Calculations on defect chalcopyrite Al<sub>2</sub>HgSe<sub>4</sub> with PBEsol+D3 yield a mean atomic volume of 24.9 Å3/atom. Measurements on Al2HgSe4 (I-4) find a volume of 24.99 Å³/atom (diffraction).
Calculations on Ti<sub>2</sub>CIn (P6<sub>3</sub>/mmc, hexagonal) with PET-MAD-S 1.6 (machine-learned potential) yield a mean atomic volume of 15.0 Å3/atom.